At the PBEsol level, Pt<sub>2</sub>SrZr<sub>2</sub> (space group I4/mmm) shows a volume of 23.2 Å³/atom.
At the SevenNet-l3i5 (machine-learned potential) level, C<sub>3</sub>Cr<sub>2</sub>Ta<sub>2</sub> (space group C2/m) ((010) plane strained biaxially by +1%) shows a volume of 11.0 Å³/atom.
According to GFN1-xTB (tight binding), PbPt<sub>7</sub> (space group Fm-3m) ((110) plane strained biaxially by +2%) has a volume of 17.9 Å³/atom.
According to PBEsol, CuMgSe<sub>2</sub> (space group Cmc2<sub>1</sub>) has a volume of 21.4 Å³/atom.
At the r²SCAN level, cubic titanium trialuminide shows a volume of 15.4 Å³/atom.
At the HSE06 level, GeSn<sub>2</sub>Zr<sub>3</sub> (space group P3m1) shows a volume of 25.4 Å³/atom.
At the r²SCAN level, MoO<sub>5</sub>Tl<sub>4</sub> (space group I-4) shows a volume of 22.5 Å³/atom.
At the r2SCAN+rVV10 level, C<sub>4</sub>H<sub>3</sub>KN<sub>2</sub>O<sub>4</sub> (space group C2/c) shows a volume of 11.1 Å³/atom. In the lab, it shows a volume of 11.56 Å³/atom (125 K, diffraction).
At the r²SCAN level, CdGa<sub>3</sub> (space group P4/mmm) (remark: doubtful) shows a volume of 19.1 Å³/atom.
According to PET-MAD-S 1.6 (machine-learned potential), AlCdRh<sub>4</sub>TiZn (space group P4/mmm) (periodic 3/3 multilayer) has a volume of 14.4 Å³/atom.
At the SevenNet-l3i5 (machine-learned potential) level, Pd2AgGa (space group P4/mmm) shows a volume of 15.9 Å³/atom.
According to r²SCAN, Al<sub>4</sub>LaNb<sub>2</sub> (space group I4/mmm) has a volume of 19.4 Å³/atom.
At the CHGNet 0.3.0+D3(BJ) (machine-learned potential) level, Ag2ZrWO6 (space group R3) shows a volume of 13.8 Å³/atom.
According to r²SCAN, AgCaSi<sub>2</sub> (space group P2<sub>1</sub>/m) has a volume of 20.1 Å³/atom.
At the PBEsol level, C<sub>3</sub>Hf<sub>4</sub>N (space group Cmmm) shows a volume of 12.0 Å³/atom.
At the OFR2 level, AlBSe<sub>4</sub>Zn (space group I-4) shows a volume of 21.6 Å³/atom.
According to PBEsol, cadmium metastannate (CdSnO<sub>3</sub>) (space group P2<sub>1</sub>/m) (-1.5% [010] uniaxial strain) has a volume of 14.9 Å³/atom.
At the r2SCAN+rVV10 level, Cl<sub>5</sub>LiPuRb (space group C2/c) shows a volume of 30.3 Å³/atom.
At the r²SCAN level, Bi<sub>2</sub>OSr<sub>4</sub> (space group I4/mmm) shows a volume of 31.6 Å³/atom.
According to r²SCAN, Cr<sub>2</sub>Pt<sub>9</sub>Ti (space group P4/mmm) has a volume of 14.9 Å³/atom.
At the TM level, AuMgPdTi (space group F-43m) shows a volume of 16.2 Å³/atom.
At the r2SCAN+D3(BJ) level, gallium(II) sulfide (GaS) (space group R3m) shows a volume of 21.4 Å³/atom. In the lab, GaS (P63/mmc) shows a volume of 21.57 Å³/atom (diffraction).
At the r2SCAN+rVV10 level, Cl<sub>18</sub>Ta<sub>6</sub>Th (space group R-3) shows a volume of 25.6 Å³/atom.
According to r²SCAN, AgAuIn<sub>4</sub>Yb<sub>2</sub> (space group Amm2) (-3% [010] uniaxial strain) has a volume of 23.2 Å³/atom.
At the LDA level, Rb2NaLiBr4 (space group P4mm) shows a volume of 30.5 Å³/atom.
According to r²SCAN, Ba2Sr6Pt (space group Fm-3m) has a volume of 52.6 Å³/atom.
At the PET-MAD-S 1.6 (machine-learned potential) level, CsICl2 (space group R-3m) shows a volume of 36.1 Å³/atom. As measured, it has a volume of 35.27 Å³/atom (diffraction).
At the SevenNet-0 (machine-learned potential) level, Al<sub>5</sub>Ir<sub>4</sub>Mn (space group P4/mmm) shows a volume of 13.6 Å³/atom.
At the vdW-DF-cx level, K4ZnSb2 (space group R-3m) (+1% biaxial strain in the (10-10) plane) shows a volume of 42.6 Å³/atom.
At the HSE06 level, SrCaAg4 (space group Cm) shows a volume of 25.2 Å³/atom.
At the r2SCAN+U level, Cu<sub>2</sub>MnO<sub>24</sub>P<sub>6</sub>V<sub>3</sub> (space group P1) shows a volume of 11.9 Å³/atom.
According to r2SCAN+rVV10, Cu<sub>2</sub>PtTe<sub>6</sub> (space group P-31m) has a volume of 23.9 Å³/atom.